Computed values

tetragonal germanium dioxide by DFT-PBE -> calculated band-gap energy 1.36 eV; vs observed: band gap = 4.68 eV (rutile, 10 K, optical absorption)